Calculated properties

| crystal | space group | case | theory | result | measured |
|---|---|---|---|---|---|
| TaSi2C3 | I-4m2 | - | PET-OMAD-S (machine-learned potential) | lowest optical phonon frequency at Γ (imaginary shown as negative) 163.9 cm⁻¹; mean linear thermal expansivity at 300 K 1.216 ppm/°C; Grüneisen parameter at 300 K 0.327; heat capacity at constant pressure (300 K) 96.54 J/(mol K); third-law entropy at 298.15 K 89.10 J/(mol K) | - |
| InGaAlAs3 | Imm2 | - | PET-OMAD-S (machine-learned potential) | lowest optical phonon frequency at Γ (imaginary shown as negative) 53.53 cm⁻¹; mean linear thermal expansivity at 300 K 4.165 ppm/°C; Grüneisen parameter at 300 K 0.487; heat capacity at constant pressure (300 K) 139.08 J/(mol K); third-law entropy at 298.15 K 206.82 J/(mol K) | - |
| wurtzite BP | P63mc | at 4 GPa | PET-OMAD-S (machine-learned potential) | lowest optical phonon frequency at Γ (imaginary shown as negative) 186.7 cm⁻¹; mean linear thermal expansivity at 300 K 1.788 ppm/°C; linear thermal expansion coefficient perpendicular to the c axis at 300 K 0.742 ppm/°C; linear expansion coefficient α∥c at 300 K 3.880 ppm/°C; Grüneisen parameter at 300 K 0.444; heat capacity at constant pressure (300 K) 29.64 J/(mol K) | BP (F-43m) at ambient pressure: linear thermal expansion coefficient = 2.9 10⁻⁶/K (293 K), linear thermal expansion coefficient = 2.94 10⁻⁶/K (300 K, handbook value), heat capacity = 29.6 J/(mol K) (300 K); BP (zincblende, F-43m) at ambient pressure: linear thermal expansion coefficient = 3.65 10⁻⁶/K |
| ilmenite-type MgGeO3 | R-3 | at 4 GPa | PET-OMAD-S (machine-learned potential) | lowest optical phonon frequency at Γ (imaginary shown as negative) 199.1 cm⁻¹; mean linear thermal expansivity at 300 K 6.811 ppm/°C; Grüneisen parameter at 300 K 1.258; heat capacity at constant pressure (300 K) 89.20 J/(mol K); third-law entropy at 298.15 K 69.75 J/(mol K) | MgGeO3 (R-3) at ambient pressure: linear thermal expansion coefficient = 7.77 10⁻⁶/K (333 K, X-ray powder diffraction); MgGeO3 (phase not stated) at ambient pressure: standard entropy = 70.5 J/(mol K) (298 K) |
| Heusler ScNi2Al | - | - | GGA-PBEsol | lowest optical phonon frequency at Γ (imaginary shown as negative) 137.6 cm⁻¹; mean linear thermal expansivity at 300 K 12.28 ppm/°C; Grüneisen parameter at 300 K 1.839; heat capacity at constant pressure (300 K) 95.08 J/(mol K); third-law entropy at 298.15 K 116.56 J/(mol K) | - |
| Hg2ZnTe3 | I-4m2 | - | PET-OMAD-S (machine-learned potential) | lowest optical phonon frequency at Γ (imaginary shown as negative) 19.45 cm⁻¹; mean linear thermal expansivity at 300 K 8.206 ppm/°C; Grüneisen parameter at 300 K 0.848; heat capacity at constant pressure (300 K) 147.18 J/(mol K); third-law entropy at 298.15 K 299.70 J/(mol K) | - |
| L12 AuCu3 | Pm-3m | at 4 GPa | GGA-PBEsol | lowest optical phonon frequency at Γ (imaginary shown as negative) 131.3 cm⁻¹; mean linear thermal expansivity at 300 K 12.01 ppm/°C; Grüneisen parameter at 300 K 2.213; heat capacity at constant pressure (300 K) 97.64 J/(mol K); third-law entropy at 298.15 K 137.56 J/(mol K) | Cu0.75Au0.25 (Pm-3m) at ambient pressure: heat capacity = 24.5 J/(mol K) (298.15 K, isothermal calorimetry), standard entropy = 37.15 J/(mol K) (S(298.15 K) - S(0) from isothermal calorimetry); AuCu3 (AuCu3 I, ordered, Pm-3m) at ambient pressure: linear thermal expansion coefficient = 15.9 10⁻⁶/K (293 K) |
| AlB2-type yttrium diboride (YB2) | P6/mmm | - | GGA-PBEsol | lowest optical phonon frequency at Γ (imaginary shown as negative) 356.8 cm⁻¹; mean linear thermal expansivity at 300 K 5.924 ppm/°C; linear thermal expansion coefficient perpendicular to the c axis at 300 K 5.182 ppm/°C; linear expansion coefficient α∥c at 300 K 7.408 ppm/°C; Grüneisen parameter at 300 K 1.207; heat capacity at constant pressure (300 K) 54.78 J/(mol K) | linear thermal expansion coefficient = 8.5 10⁻⁶/K (along c, 300 to 900 K), linear thermal expansion coefficient = 9.4 10⁻⁶/K (in the basal plane, 300 to 900 K), linear thermal expansion coefficient = 8.5 10⁻⁶/K (AlB2 type, along c, 293 to 873 K) |
| GaAl2N3 | I-4m2 | - | GGA-PBEsol | lowest optical phonon frequency at Γ (imaginary shown as negative) 210.6 cm⁻¹; mean linear thermal expansivity at 300 K 3.342 ppm/°C; Grüneisen parameter at 300 K 0.797; heat capacity at constant pressure (300 K) 96.84 J/(mol K); third-law entropy at 298.15 K 74.10 J/(mol K) | - |
| ZrNi2Si2 | I4/mmm | - | PET-OMAD-S (machine-learned potential) | lowest optical phonon frequency at Γ (imaginary shown as negative) 164.7 cm⁻¹; mean linear thermal expansivity at 300 K 9.395 ppm/°C; Grüneisen parameter at 300 K 1.727; heat capacity at constant pressure (300 K) 110.60 J/(mol K); third-law entropy at 298.15 K 127.15 J/(mol K) | - |
| ZnCdSeTe | Pmm2 | - | PET-OMAD-S (machine-learned potential) | lowest optical phonon frequency at Γ (imaginary shown as negative) 45.96 cm⁻¹; mean linear thermal expansivity at 300 K 6.973 ppm/°C; Grüneisen parameter at 300 K 0.725; heat capacity at constant pressure (300 K) 96.72 J/(mol K); third-law entropy at 298.15 K 169.84 J/(mol K) | - |
| L12 ScGa3 | Pm-3m | - | PET-OMAD-S (machine-learned potential) | lowest optical phonon frequency at Γ (imaginary shown as negative) 123.8 cm⁻¹; mean linear thermal expansivity at 300 K 19.25 ppm/°C; Grüneisen parameter at 300 K 1.882; heat capacity at constant pressure (300 K) 98.28 J/(mol K); third-law entropy at 298.15 K 142.56 J/(mol K) | - |
| stannite Cu2ZnGeSe4 | I-42m | - | PET-OMAD-S (machine-learned potential) | lowest optical phonon frequency at Γ (imaginary shown as negative) 62.66 cm⁻¹; mean linear thermal expansivity at 300 K 7.367 ppm/°C; Grüneisen parameter at 300 K 0.804; heat capacity at constant pressure (300 K) 190.40 J/(mol K); third-law entropy at 298.15 K 296.56 J/(mol K) | - |
| perovskite MgCNi3 | - | - | GGA-PBEsol | lowest optical phonon frequency at Γ (imaginary shown as negative) 137.5 cm⁻¹; mean linear thermal expansivity at 300 K 8.600 ppm/°C; Grüneisen parameter at 300 K 1.508; heat capacity at constant pressure (300 K) 108.00 J/(mol K); third-law entropy at 298.15 K 132.85 J/(mol K) | - |
| hexagonal close-packed ruthenium (Ru) | - | at 3 GPa | PET-OMAD-S (machine-learned potential) | lowest optical phonon frequency at Γ (imaginary shown as negative) 210.0 cm⁻¹; mean linear thermal expansivity at 300 K 5.626 ppm/°C; linear thermal expansion coefficient perpendicular to the c axis at 300 K 3.962 ppm/°C; linear expansion coefficient α∥c at 300 K 8.954 ppm/°C; Grüneisen parameter at 300 K 1.978; heat capacity at constant pressure (300 K) 23.11 J/(mol K) | Ru (P63/mmc) at ambient pressure: linear thermal expansion coefficient = 6.4 10⁻⁶/K (298 K); Ru (hcp, P63/mmc) at ambient pressure: linear thermal expansion coefficient = 6.7 10⁻⁶/K (in the basal plane, 300 K); Ru (hexagonal, P63/mmc) at ambient pressure: linear thermal expansion coefficient = 8.8 10⁻⁶/K (along c, 323 K), heat capacity = 24.1 J/(mol K) (298 K) |
| MgSiSe3 | R-3 | - | GGA-PBEsol | lowest optical phonon frequency at Γ (imaginary shown as negative) 100.3 cm⁻¹; mean linear thermal expansivity at 300 K 11.58 ppm/°C; Grüneisen parameter at 300 K 1.278; heat capacity at constant pressure (300 K) 116.65 J/(mol K); third-law entropy at 298.15 K 155.75 J/(mol K) | - |
| PbFCl-type SrFBr | - | - | PET-OMAD-S (machine-learned potential) | lowest optical phonon frequency at Γ (imaginary shown as negative) 88.56 cm⁻¹; mean linear thermal expansivity at 300 K 24.37 ppm/°C; Grüneisen parameter at 300 K 1.640; heat capacity at constant pressure (300 K) 73.47 J/(mol K); third-law entropy at 298.15 K 109.71 J/(mol K) | - |
| InGa2AlP4 | P-4m2 | - | PET-OMAD-S (machine-learned potential) | lowest optical phonon frequency at Γ (imaginary shown as negative) 62.49 cm⁻¹; mean linear thermal expansivity at 300 K 4.413 ppm/°C; Grüneisen parameter at 300 K 0.589; heat capacity at constant pressure (300 K) 175.36 J/(mol K); third-law entropy at 298.15 K 218.08 J/(mol K) | - |
| GaBP2 | P-4m2 | - | PET-OMAD-S (machine-learned potential) | lowest optical phonon frequency at Γ (imaginary shown as negative) 157.9 cm⁻¹; mean linear thermal expansivity at 300 K 4.560 ppm/°C; linear thermal expansion coefficient perpendicular to the c axis at 300 K 3.129 ppm/°C; linear expansion coefficient α∥c at 300 K 7.422 ppm/°C; Grüneisen parameter at 300 K 0.758; heat capacity at constant pressure (300 K) 77.00 J/(mol K) | - |
| L12 hafnium trialuminide (HfAl3) | - | - | PET-OMAD-S (machine-learned potential) | lowest optical phonon frequency at Γ (imaginary shown as negative) 184.0 cm⁻¹; mean linear thermal expansivity at 300 K 14.32 ppm/°C; Grüneisen parameter at 300 K 2.006; heat capacity at constant pressure (300 K) 93.24 J/(mol K); third-law entropy at 298.15 K 116.64 J/(mol K) | - |
| LaRu2Si2 | I4/mmm | - | GGA-PBEsol | lowest optical phonon frequency at Γ (imaginary shown as negative) 124.2 cm⁻¹; mean linear thermal expansivity at 300 K 7.029 ppm/°C; Grüneisen parameter at 300 K 1.309; heat capacity at constant pressure (300 K) 113.35 J/(mol K); third-law entropy at 298.15 K 140.05 J/(mol K) | - |
| L12 Pt3In | - | - | PET-OMAD-S (machine-learned potential) | lowest optical phonon frequency at Γ (imaginary shown as negative) 107.8 cm⁻¹; mean linear thermal expansivity at 300 K 10.88 ppm/°C; Grüneisen parameter at 300 K 2.615; heat capacity at constant pressure (300 K) 99.40 J/(mol K); third-law entropy at 298.15 K 165.08 J/(mol K) | - |
| dicalcium nitride (Ca2N) | R-3m | - | GGA-PBEsol | lowest optical phonon frequency at Γ (imaginary shown as negative) 171.2 cm⁻¹; mean linear thermal expansivity at 300 K 10.44 ppm/°C; Grüneisen parameter at 300 K 0.670; heat capacity at constant pressure (300 K) 66.75 J/(mol K); third-law entropy at 298.15 K 74.13 J/(mol K) | - |
| RuIrNiAl3 | P4mm | - | PET-OMAD-S (machine-learned potential) | lowest optical phonon frequency at Γ (imaginary shown as negative) 106.8 cm⁻¹; mean linear thermal expansivity at 300 K 9.183 ppm/°C; Grüneisen parameter at 300 K 1.857; heat capacity at constant pressure (300 K) 134.94 J/(mol K); third-law entropy at 298.15 K 152.64 J/(mol K) | - |